First-principles data

r2SCAN with HSE06 band edges predicts that a native N interstitial in MgCN2 (magnesium cyanamide) (space group R-3m, #166) has a zero-phonon line (ZPL) for electron capture at q = 0 of 2.63 eV, a lattice relaxation energy for electron capture by the 0 charge state of 1.37 eV, a PL band maximum ħω_max for radiative capture of a CBM electron in charge state 0 of 1.26 eV and an emission linewidth at 300 K for electron capture by the 0 charge state of 0.93 eV.
Measurements on Na2C6O6S2Cl4·2H2O (P21/c) find a volume of 13.32 Å³/atom (153 K, diffraction). r2SCAN+rVV10 predicts that Na2C6O6S2Cl4·2H2O (space group P21/c, #14) has a V/N of 13 A^3/atom.
r2SCAN+U predicts that KMnF4·H2O (space group C2/c) has a shear modulus of 12.0 GPa, a Young modulus of 31.5 GPa, a Poisson's ratio ν of 0.31, a calculated density of 2.93 g/cm^3, a bulk modulus under hydrostatic loading of 24.5 GPa and a universal elastic anisotropy (AU) of 2.8.
r2SCAN gives GeN2SSc4 (space group P-6m2, #187) a minimum Sc–N interatomic distance of 2.25 Å, a minimum Sc–S interatomic distance of 2.60 Å and a minimum Sc–Ge interatomic distance of 2.86 Å.
r2SCAN predicts that the (103) surface of tetragonal YOF (space group P4/nmm) has a γ_surf of 1.0 J m-2.
r2SCAN+rVV10 with HSE06 band edges predicts that W(110) on WO3(−101) (monoclinic tungsten trioxide structure) has an electron Schottky barrier of -0.05 eV.
As measured, unstrained MgAl2O4 (cubic spinel, Fd-3m) has a highest zone-centre phonon of 768 cm⁻¹ (single crystal, confocal Raman). PBEsol predicts that CaTi2O4-type magnesium aluminate (under uniaxial strain of -0.5% in the [001] direction) (remark: without LO-TO splitting) has a maximum zone-center phonon frequency (no LO-TO splitting) of 793 cm-1.
r2SCAN predicts that Co3Ga2In2 (space group R-3m, #166) ((10-10)-plane biaxial strain: +0.75%) has a c lattice constant of 19.80 Å, a calculated density of 8.695 g/cm^3, a ⟨dNN⟩ of 2.450 Å, a shortest In–neighbor distance in the first coordination shell of 2.552 Å, a longest In–X distance (X = first-shell neighbor) of 3.187 Å and an out-of-plane strain ε⊥ for the (10-10) orientation of -0.635 %.
r2SCAN+SOC gives the (100) surface of MgGa2Al2 (space group I4/mmm) (10.3 Å film) (remark: doubtful) an electronic DOS in a window of about ±0.2 eV centered on the Fermi energy of 0.352 states/eV per atom.
r2SCAN predicts that BaVNiP2 (space group I-4m2) (remark: metallic, and in good metals electrons carry most of the heat) has a ratio of bulk to shear moduli (K/G) of 1.75, a longitudinal sound velocity vL of 5.12 km/s, a S-wave velocity VS of 2.91 km/s, a Debye-averaged speed of sound of 3.24 km/s, a Debye temperature θD of 358 K and a κph,min of 0.84 W/mK.
r2SCAN gives As2BaCrCu (space group I-4m2, #119) a ΔEf of -0.7 eV per atom.
r2SCAN0 gives C2CuNa (space group P4/mmm, #123) an energy at which optical absorption first reaches 10 per micrometre of 3.775 eV, a spectral reflectance at 589 nm of 11.44 %, a n at 589 nm of 2.022, an extinction coefficient κ (λ = 589 nm) of 0.000, a n at 193 nm of 1.699 and an extinction coefficient κ (λ = 193 nm) of 0.880.
r2SCAN+U predicts that CaMn4O8 (space group P-1) has a calculated min. direct gap of 1.17 eV.
r2SCAN+rVV10 predicts that Ba2PdSe (space group Cmcm, #63) has an average QTAIM atomic volume of Ba of 29.0 Å³, an average QTAIM atomic volume of Pd of 34.7 Å³ and an average QTAIM atomic volume of Se of 41.4 Å³.
r2SCAN+rVV10 predicts that cubic In2O3(100) on cubic BP(100) has a shortest film–substrate distance of 1.29 Å.
r2SCAN gives Ca3Ge4Ir4 (space group I-43m, #217) (remark: without LO-TO splitting) a maximum zone-center phonon frequency (no LO-TO splitting) of 308 cm-1.